crystal, space group, case, functional, remark, result, experiment
pyrochlore yttrium dititanate, Fd-3m, -, revPBE+D3, -, shear modulus of a randomly oriented polycrystal 103 GPa; effective isotropic Young modulus Y 262 GPa; isotropic Poisson's ratio 0.270; single-crystal elastic constant C11 339 GPa; single-crystal elastic constant C12 115 GPa; single-crystal elastic constant C13 115 GPa, "C11 329.5 GPa (single crystal, resonant ultrasound spectroscopy)"
Cu3Au(111) on TiO2(101) (anatase structure), -, -, r²SCAN+rVV10, this method failed a lab check: a work of adhesion's change between two substrates, reversible work per unit area to separate the interface into two free surfaces 0.68 J/m^2; work of adhesion (limited to the metal's work of cohesion) 0.68 J/m^2; Young–Dupré contact angle 126 degrees, -
La5Ge3, P63/mcm, -, PBE0, -, average volume per atom 30.8 Å³ per atom, -
B8O, Pm, -, DFT-r2SCAN, -, E_above_hull 20 meV per atom; atomisation energy per atom 6.38 eV atom⁻¹; ρ 2.57 g cm⁻³, -
BaF2(110) on a CuGaS2(110) substrate, -, -, r²SCAN+rVV10, -, work per unit area to separate the interface into two free surfaces 0.474 J/m^2; shortest film–substrate distance 1.82 Å; dipole-induced potential shift at the interface -1.85 eV, -
Ni3IrGa2, P2/m, -, DFT-r2SCAN, -, plasma energy 4.17 eV; square root of the mean-square Fermi velocity 3.61 ×10⁵ m/s; figure of merit ρ0λ 11.3 ×10⁻¹⁶ Ω m²; lowest free-carrier plasma energy 3.71 eV; highest plasma frequency ωp in any direction 4.79 eV; product of resistivity and electron mean free path along the most favourable axis 9.00 ×10⁻¹⁶ Ω m², -
YGaGe, Cmcm, -, DFT-r2SCAN, -, bulk elastic modulus 80 GPa, -
Mg2Al2Se5, P-3m1, p-type transport, r²SCAN + SOC, -, Seebeck coefficient at 300 K and a carrier concentration of 1e+18 cm⁻³ 467 μV/K; Seebeck coefficient at 300 K and a carrier concentration of 1e+19 cm⁻³ 270 μV/K; Seebeck coefficient at 300 K and a carrier concentration of 1e+20 cm⁻³ 98 μV/K; Seebeck coefficient at 300 K and a carrier concentration of 1e+21 cm⁻³ 64 μV/K, -
(110)-oriented SrLaAuGe surface, F-43m, 10.6 Å thin film, r²SCAN+SOC, -, surface ionization potential (IP) 2.84 eV, -
K2RhTe3O12, R-3m, -, DFT-r2SCAN, -, average volume per atom 14.2 Å³ per atom, -
AgMgAsO4, I-4, "nitrogen replacing oxygen, host decomposition products as atomic reservoirs", r²SCAN with HSE06 band edges, further charges may be stable, formation energy E_f of the defect with charge 0 for a Fermi level at the top of the valence band 4.32 eV; formation energy E_f of the defect with charge -1 for a Fermi level at the top of the valence band 6.65 eV, -
rock-salt indium phosphide, Fm-3m, -, DFT-r2SCAN, -, bulk elastic modulus 85 GPa, "bulk modulus 130 GPa (NaCl, high-pressure phase, extrapolated to zero pressure, ADXD)"
CdMg3SeTe3, P3m1, -, DSH, -, calculated smallest direct gap 2.775 eV, -
ZrPt2Cu2, C2/m, -, DFT-r2SCAN, -, average interband ε₂ between 800 and 2500 nm 24, -
Be2Ge2AsP3, C2, electrons, r²SCAN + SOC, "The undoped crystal's own electrons and holes change the coefficient by 10 μV/K or more up to 10¹⁸ per cm³ at 900 K, and the second set's often at heavier doping and lower temperature too. Those values hang on the gap, and on giving electrons and holes the same relaxation time. r2SCAN usually makes a gap too narrow. HSE06 gives these bands a gap of 1.44 eV", (S²σ/τ)_max at T = 300 K subject to abs(S) ≥ 100 μV/K 5.2 ×10¹⁰ W/(m K² s); (S²σ/τ)_max at T = 600 K subject to abs(S) ≥ 100 μV/K 20 ×10¹⁰ W/(m K² s), -
Sr4(CN2)N2, Pnma, -, DFT-r2SCAN, -, highest polar longitudinal optical phonon frequency 2059 cm^-1, -
CaNi3ZnAl, P2/m, -, DFT-r2SCAN, -, ε2^inter(0.5 eV) 79; ε2^inter(0.75 eV) 47; ε2^inter(1 eV) 32; ε2^inter(1.25 eV) 24; ε2^inter(1.5 eV) 20; ε2^inter(2 eV) 16, -
SrSbAs, P3m1, -, DFT-HSE06, -, electronic density of states near the Fermi level (within about 0.2 eV) 0.203 states/eV per atom, -
CaB2C14, Pm, -, DFT-r2SCAN, -, average volume per atom 10.3 Å³ per atom, -
Mg14AlCr3O6(CO3)14, R3, -, DFT-r2SCAN, -, average volume per atom 9.4 Å³ per atom, -
(102)-oriented HfSnS3 surface, Pnma, -, r²SCAN+rVV10, -, specific surface energy 0.31 J/m^2, -
BaAu3Al4, P4/mmm, -, DFT-r2SCAN, -, energy width ΔE of the hyperbolic window 0.00 eV; average interband ε₂ between 800 and 2500 nm 32, -
MgPd6Ag5, C2/m, "neutral vacant palladium site (next to 7 Ag, 1 Mg and 4 Pd), 36-atom cell, μi = μi(pure element)", r²SCAN+D3(BJ), -, E_form 1.32 eV, -
Ba2Ag4Sn3Bi, P-4m2, -, DFT-r2SCAN, -, nearest-neighbour Ag–Sn distance 2.76 Å; nearest-neighbour Ag–Bi distance 2.93 Å; nearest-neighbour Ba–Ag distance 3.70 Å, -